Computed values

Measurements on TiZn2 (P63/mmc) find a volume of 15.19 Å³/atom (diffraction). r2SCAN predicts that C14 TiZn2 [P63/mmc] has a volume of 14.8 Å³/atom.

r2SCAN predicts that triclinic Lu4 O12 Zr3 [P1] has a volume of 12.7 Å³/atom.

r2SCAN predicts that RhPdGa2 [C2/m] has a volume of 14.1 Å³/atom.

r2SCAN gives orthorhombic Ga5 Mn1 Sc6 [Immm] a volume of 18.7 Å³/atom.

HSE06 gives tetragonal As1 B2 N1 [P-4m2] (-0.8% uniaxial strain parallel to [001]) a volume of 9.4 Å³/atom.

r2SCAN predicts that tetragonal Cu1 Rh1 Sc1 Zn1 [I-4m2] has a volume of 14.6 Å³/atom.

OFR2 predicts that cubic neptunium monotelluride [Fm-3m] has a volume of 29.3 Å³/atom.

When Cs2S (Pnma) is measured, the volume is 39.93 Å³/atom (diffraction). r2SCAN+rVV10 predicts that anticotunnite caesium sulphide has a volume of 39.0 Å³/atom.

r2SCAN+D4+SOC predicts that tetragonal F1 H2 Mg1 Rb1 [P4/mmm] (+2.25% uniaxial strain parallel to [110]) has a volume of 13.7 Å³/atom.

SevenNet-l3i5 (machine-learned potential) predicts that Mg2AgGaSe2S2 [Fmm2] has a volume of 24.4 Å³/atom.

HSE06 predicts that tetragonal Ag1 Se2 Y1 [P-421m] has a volume of 24.6 Å³/atom.

HSE06 gives triclinic C6 Si3 Sn1 Ta2 [P1] a volume of 12.7 Å³/atom.

PBEsol predicts that orthorhombic Ag1 F4 Ni1 [Cmmm] has a volume of 12.7 Å³/atom.

r2SCAN+rVV10 predicts that monoclinic Ce1 Cl5 Li1 [C2/c] has a volume of 29.0 Å³/atom.

r2SCAN+U+rVV10 gives monoclinic Cl6 Cr1 In2 K1 [P21/c] a volume of 27.2 Å³/atom.

r2SCAN gives orthorhombic Al2 Cu1 Ga1 [Cmcm] a volume of 15.6 Å³/atom.